Calculated properties

compound, symmetry, system, method, remark, result, observed
monoclinic N3 O1 Ti8, C2/m, -, r2SCAN with the coupling to phonons, -, "Sommerfeld coefficient γ in r2SCAN, with any correction for spin-orbit coupling 45.68 mJ/(mol K²)", -
monoclinic LaAs2 (lanthanum diarsenide), Cc, -, r2SCAN shifted to the HSE06 gap, -, refractive index at long wavelengths 3.91; electronic permittivity 15.3; refractive index at 589 nm 4.95; birefringence at long wavelengths 0.136; birefringence at 589 nm 0.520; onset of direct absorption at 1 per μm 1.41 eV, -
tetragonal Ag2 Ba3, I4/mmm, -, r2SCAN+rVV10, -, volume 38.6 Å³ per atom, -
Cd2P3I, C2/c, at 600 K, r²SCAN, -, median free path (heat carriers) 21 nm; median speed (heat carriers) 1.9 km/s; median lifetime (heat carriers) 11 ps, -
monoclinic Hg1 Te3 Zn2, Cc, -, HSE, -, calculated band gap 1.44 eV, -
monoclinic Ga2 La2 Rh1, C2/m, -, r²SCAN, -, mean Bader charge (La) 1.35 e; mean Bader charge (Rh) -1.28 e; mean Bader charge (Ga) -0.71 e, -
10H-silicon carbide, P3m1, -0.5% uniaxial strain along [0001], Tersoff (force field), -, "energy relative to the unstrained cell 0.432 meV/atom; uniaxial stress, positive in tension -2.678 GPa", -
tetragonal Co1 Ga2 Nb1, P4/mmm, -, HSE, -, lowest optical phonon at the zone centre (negative if imaginary) 113.8 cm⁻¹, -
monoclinic Br4 F2 Hf1 Rb2, C2/m, -, r2SCAN+rVV10 shifted to the HSE06 gap, -, onset of direct absorption at 1 per μm 4.83 eV; calculated onset above band gap 0.40 eV; onset of direct absorption at 10 per μm 4.96 eV; direct absorption at 589 nm 0.00 per μm; efficiency of an ideal solar cell 0.5 μm thick by direct absorption 0.0 %, -
monoclinic In1 O1 Sr3, C2/m, -, r2SCAN+rVV10, -, states at the Fermi level 0.44 per eV per atom, -
rhombohedral Ag3 Se8 Y3 Zr1, R-3m, -, r2SCAN+rVV10 shifted to the HSE06 gap, -, calculated onset above band gap 0.33 eV; onset of direct absorption at 10 per μm 2.58 eV; direct absorption at 589 nm 0.12 per μm; efficiency of an ideal solar cell 0.5 μm thick by direct absorption 15.4 %, -
orthorhombic Ge1 Lu1 Ru1, Pnma, -, r²SCAN, -, volume 17.8 Å³ per atom, volume 17.81 Å³/atom (diffraction)
monoclinic Nb5 Te8, C2/m, -, r2SCAN+rVV10, -, "electrons per atom (filled shells, Nb 4d) 4.3; band centre from the Fermi level (filled shells, Nb 4d) -2.28 eV; electrons per atom (filled shells, Te 5s) 1.7; band centre from the Fermi level (filled shells, Te 5s) -11.46 eV; electrons per atom (filled shells, Te 5p) 4.2; band centre from the Fermi level (filled shells, Te 5p) -3.15 eV", -
tetragonal Gd1 Ni2 Si2, I4/mmm, -, r²SCAN, -, bulk modulus 142 GPa, -
tetragonal Al3 Ni2 Ti1, P4/mmm, -, r²SCAN, -, colour CIELAB (L*) 78; colour CIELAB (a*) 1; colour CIELAB (b*) 8; colour CIELAB (C*) 8, -
hexagonal MoSe2(0001) with a cubic ZnSe(110) overlayer, -, -, r2SCAN+rVV10, -, work of separation 0.242 J/m²; shortest distance across 3.54 Å; interface dipole 0.0153 eV, -
monoclinic K3 Np2 Te6 Y1, C2/m, -, r2SCAN+rVV10, -, energy above hull 0.0 meV/atom; cohesive energy 4.17 eV/atom; density 5.52 g/cm³; formation energy with spin-orbit coupling -1.469 eV/atom, -
Rh6PtGa, C2/m, "neutral Ga-on-Rh antisite (next to 2 Ga, 2 Pt and 8 Rh), 32-atom cell, from the pure elements", HSE, doubtful: it includes the strain energy of another functional's geometry, formation energy -1.43 eV, -
triclinic B1 Cu1 H1 O12 S3, P-1, -, r2SCAN+U, -, formation energy -1.51 eV per atom, -
tetragonal Ge2 Ni2 Pd1 V1, P4mm, at 10 GPa, r²SCAN, -, lowest optical phonon at the zone centre (negative if imaginary) 106.6 cm⁻¹, -
trigonal Bi2 Ce1 Li2 Na1, P-3m1, -, r2SCAN+rVV10, -, largest spin moment within a sphere 1.08 μB, -
monoclinic ordered CdSiAs0.5P1.5, C2, "(100) face, top layer half a layer of AsP, then CdSi, from the bulk band edges", r²SCAN, -, surface ionization energy 5.67 eV, -
hexagonal Y2O2S, P-3m1, S vacancy, r2SCAN with HSE06 band edges, further charges may be stable, zero phonon line (hole capture at charge +1) 2.08 eV; relaxation energy (hole capture at charge +1) 0.81 eV; mean phonon energy (hole capture at charge +1) 38 meV; lower bound on the Huang Rhys factor (hole capture at charge +1) 21.6; classical barrier to nonradiative capture (hole capture at charge +1) 0.50 eV; emission peak if radiative (hole capture at charge +1) 1.27 eV, -
tetragonal Ag1 In2 Sb1 Te2, I-4m2, -, r2SCAN+rVV10, -, volume 33.9 Å³ per atom, -
rhombohedral Ac3 La1 Rb4 S8, R-3m, -, r2SCAN+rVV10, -, "electrons per atom (filled shells, Ac 5f) 0.5; band centre from the valence band top (filled shells, Ac 5f) -1.75 eV; electrons per atom (filled shells, S 3p) 4.9; band centre from the valence band top (filled shells, S 3p) -0.80 eV", -
HfVBr6, P-31m, at 300 K, r2SCAN+U+rVV10, -, median speed (heat carriers along the best direction) 2.7 km/s; median lifetime (heat carriers along the best direction) 14 ps, -
monoclinic Se2 Te1, C2, -, HSE06 with spin–orbit coupling, -, undoped conductivity over relaxation time (600 K) 0.00028 ×10¹⁸ per Ω m s; undoped conductivity over relaxation time (900 K) 0.017 ×10¹⁸ per Ω m s, -
rhombohedral ordered AlTe0.5Se0.25S0.25, R3m, -, rVV10, -, lowest optical phonon at the zone centre (negative if imaginary) 21.91 cm⁻¹, -
orthorhombic Co2 Mn3 O8, Pmn21, -, r2SCAN+U, -, "rms displacement at 298 K (O, a) 0.068 Å; rms displacement at 298 K (O, b) 0.069 Å; rms displacement at 298 K (O, c) 0.076 Å", -
rhombohedral Ge5 Te6, R-3m, -, rev-vdW-DF2, -, volume 27.4 Å³ per atom, -
monoclinic Li1 Lu1 S3 Sr1, C2/m, -, r²SCAN, -, elastic constant (C11) 117 GPa; elastic constant (C12) 29.6 GPa; elastic constant (C13) 37.2 GPa; elastic constant (C22) 130 GPa; elastic constant (C23) 34.7 GPa; elastic constant (C33) 101 GPa, -
tetragonal As1 Ba1 Ni2 Sb1, I4mm, -, GGA-PBEsol, -, lowest optical phonon at the zone centre (negative if imaginary) -58.26 cm⁻¹, -